Q: What does r²SCAN+rVV10 give for Pb3Bi2S6 in C2/m, monoclinic?
A: The energy separation ΔE to the next valence band is 0.23 eV.

Task: estimate the r²SCAN result for RbB3N2H12 in P21/c, monoclinic.
Answer: main component Vzz of the EFG tensor at Rb 1.59 ×10²¹ V/m², (Vxx − Vyy)/Vzz at the Rb site 0.47, Rb quadrupolar coupling constant CQ (absolute value) 5.12 MHz and highest ν_NQR(Rb) 2.65 MHz

Q: What does the study of a defect in HSE06 (with r²SCAN+rVV10's lattice and size correction) give for a F atom occupying an O lattice site in SrPbW2O8 in I-4, tetragonal?
A: The EC − ED of the dopant (HSE06) is 1.42 eV, the defect acceptor ionization energy EA − EV calculated with HSE06 is 4.32 eV and the distance of the deepest charge transition level from the closer band edge, calculated with HSE06 is 1.42 eV.

Q: What does r²SCAN give for RbPmMo2O8 in P-3m1?
A: The ΔHf is -2.57 eV per atom.

Task: estimate the r²SCAN result for Ba2MgBi2 in Cmc21, orthorhombic.
Answer: n (E ∥ a) 3.223, nb 3.126 and index of refraction for c-polarized light 3.175

Q: What does r²SCAN give for BaNi2Sn2 in C2/m?
A: The DOS at EF is 0.52 per eV per atom.

Q: What does r²SCAN shifted to the HSE06 gap give for SrAgW2O8 in P-1, triclinic?
A: The RI at 589 nm (vibration direction 48° from b) is 1.49, the real part of the refractive index at 589 nm with the electric field 31° off the a axis is 1.85 and the refractive index (589 nm, 35° from c) is 2.08.

Q: What does r²SCAN+rVV10 give for amorphous silicon yttrium boron oxynitride (Si0.45Y0.35B0.2O0.69N0.69) (remark: a learned potential made the glass)?
A: The harmonic lattice specific heat CV at 500 K is 0.718 J/(g K) and the harmonic lattice specific heat CV at 600 K is 0.760 J/(g K).

Q: What does revPBE+D3, Reuss's bound, as under hydrostatic pressure give for dipotassium magnesium dicarbonate (K2Mg(CO3)2) in R-3m, rhombohedral?
A: The bulk modulus is 47 GPa.
In the lab, it shows a bulk modulus of 57 GPa (single crystal, synchrotron single-crystal XRD in a diamond-anvil cell).

Q: What does r²SCAN give for the (20-1) surface of Rb2Gd4Cu4S9 in C2/m (ending in S over S and Cu)?
A: The ESS − EV (filled surface states) is 0.23 eV and the isotropic part of the surface stress tensor (positive for tension) is -0.3 N/m.

Q: What does r²SCAN+rVV10 with HSE06 band edges give for a Nb atom occupying a W lattice site in 3R-tungsten(IV) sulfide (growth conditions most conducive to defect formation)?
A: The ΔEf(q = 0) with the Fermi energy at the VBM is 0.12 eV and the ΔEf(q = -1) with the Fermi energy at the VBM is 0.21 eV.

Task: estimate the r²SCAN result for a (101) slab of MnOs in Pmma, orthorhombic.
Answer: work function φ 4.22 eV